Simulation summary

crystal & space group & system & theory & remark & result & measured \\
\hline
YB2C & No. 135 & - & DFT-r2SCAN & - & zz component of the Y electric-field-gradient tensor in its principal axis system -0.95 ×10²¹ V/m²; asymmetry parameter of the electric field gradient at Y 0.69; zz component of the C electric-field-gradient tensor in its principal axis system 1.03 ×10²¹ V/m²; asymmetry parameter of the electric field gradient at C 0.06 & - \\
cobalt triphosphide skutterudite & - & Si_P center & r2SCAN with HSE06 band edges & - & acceptor ionization energy (0/1−) 0.01 eV; E_c − ε(0/1−) 0.18 eV & - \\
SmLaK2Se4 & No. 10 & - & r2SCAN+rVV10 & - & conduction-band density-of-states effective mass 0.87 m₀; 300 K effective density of conduction-band states N_C 2e+19 per cm³; energy separation between the two lowest conduction bands 0.05 eV; hole mass 0.92 m₀; m_dh* 1.5 m₀; effective valence band density of states (300 K) 4.5e+19 per cm³ & - \\
BaGeTeO6 & No. 188 & H_i center & r2SCAN with HSE06 band edges & further charges may be stable & zero-phonon line energy E_ZPL for capture of a hole by the defect with charge -1 3.96 eV; lattice relaxation energy for hole capture by the -1 charge state 1.28 eV; mean phonon energy E_ph for capture of a hole by the -1 charge state 53 meV; S (Huang–Rhys, lower bound) for h⁺ capture at q = -1 24.0; classical barrier for nonradiative hole capture in charge state -1 1.40 eV; PL peak position for radiative hole capture by the -1 charge state 2.68 eV & - \\
TaSrF7 & No. 11 & V_F center, crystallographic site 2e at (0.65, 0.25, 0.05), synthesis conditions most favoring the defect & r2SCAN with HSE06 band edges & further charges may be stable & E_form at the VBM (q = +1) -5.19 eV; E_form at the VBM (q = 0) 1.24 eV & - \\
ScBN2 & R3m & - & SCAN & - & V/N 10.0 Å^3/atom & - \\
stannite Cu2MnSnS4 & I-42m & at 300 K & DFT-r2SCAN & - & median mean free path of heat-carrying phonons 140 nm; median velocity of the phonons responsible for heat conduction 2.4 km s⁻¹; τ_median of heat-conducting phonons 54 ps & - \\
FeMn3O4 & No. 121 & temperature: 300 & PET-OMat, anharmonic (SCPH), static frequency at 300 K, on a structure that the potential relaxed and DFT didn't & - & static-limit frequency of the softest q = 0 optical phonon at 300 K from SCPH with a machine-learned force field 109 1/cm & - \\
Al4NbTi5 & No. 123 & - & DFT-r2SCAN & - & energy width ΔE of the hyperbolic window 0.03 eV; average interband contribution to Im(ε) in the 800–2500 nm range 41 & - \\
tricopper arsenide & No. 221 & - & r2SCAN+D3(BJ) & - & V/N 22.8 Å^3/atom & Cu3As (P-3c1): volume = 13.48 Å³/atom (diffraction) \\
Y6Si2PSe3 & No. 12 & - & DFT-r2SCAN & - & ħω_p (intraband, unscreened) 3.23 eV; smallest eigenvalue of the unscreened plasma frequency tensor 3.00 eV; first (lowest) plasmon energy 16.09 eV; onset of interband transitions 0.56 eV; solar absorptance of an opaque sample 63 %; fraction of daylight transmitted by a 10-nm-thick film 46 % & - \\
Zr4ZnC2Sb & P-6m2 & on the lattice of Zr4SnC2Sb & DFT-HSE06 & - & N(E) within ~0.2 eV of E_F 0.429 states/eV per atom & - \\
Na2Te2O7 & Imma & electrons & r2SCAN with spin–orbit coupling & - & S at carrier concentration 1e+18 cm⁻³ and T = 900 K -536 uV/K; S at carrier concentration 1e+19 cm⁻³ and T = 900 K -340 uV/K; S at carrier concentration 1e+20 cm⁻³ and T = 900 K -158 uV/K & - \\
ZrRhNaO4 & No. 74 & - & DFT-r2SCAN & - & energy above the convex hull 107 meV atom⁻¹; atomization energy per atom 5.64 eV per atom; mass density 5.23 g cm⁻³ & - \\
alpha-lithium orthoborate & - & - & DFT-HSE06 & - & calculated VBM–CBM gap 7.35 eV & - \\
Ni4Fe5 & No. 139 & - & DFT-r2SCAN & - & magnetization M 1.89 μB/atom & - \\
AlGaCdSe3S & No. 1 & - & r2SCAN+rVV10 shifted to the HSE06 gap & - & n(589 nm) at 22° from c 2.53; refractive index for 589 nm light polarised at an angle of 9° to the a-axis 2.56; real part of the refractive index at 589 nm with the electric field 17° off the b axis 2.57 & - \\
Zn2Hg3Te5 & No. 119 & uniaxial strain ∥ [001]: -1.2% & DFT-HSE06 & - & calculated lowest direct band-gap energy E_dir 0.687 eV; energy difference ΔE with respect to the unstrained lattice 0.459 meV atom⁻¹; uniaxial normal stress (compression negative) -0.370 GPa & - \\
In2Au2Se3S & No. 5 & - & r2SCAN+rVV10 & - & absolute value of eQV_zz/h at the sulfur nucleus 9.21 MHz; frequency of the uppermost S NQR line 4.77 MHz & - \\
RbAgCu2Cl4 & I222 & - & r2SCAN+rVV10 & - & energy above the convex hull 43 meV atom⁻¹; atomization energy per atom 3.22 eV per atom; mass density 3.85 g cm⁻³ & - \\
ScCu2Al & Fm-3m & (111) surface, ending in Cu over Al & DFT-r2SCAN & - & electron work function 4.11 eV & - \\
V2O4F & No. 9 & - & r2SCAN+U & - & Weiss constant θ -6.3 K & - \\
K10Po4Se & No. 87 & - & r2SCAN+rVV10 & - & V/N 45.2 Å^3/atom & - \\
strontium hafnate & No. 63 & positive charge carriers (holes) & r2SCAN with spin–orbit coupling & - & S at carrier concentration 1e+18 cm⁻³ and T = 300 K 708 uV/K; S at carrier concentration 1e+19 cm⁻³ and T = 300 K 510 uV/K; S at carrier concentration 1e+20 cm⁻³ and T = 300 K 316 uV/K; S at carrier concentration 1e+21 cm⁻³ and T = 300 K 150 uV/K & - \\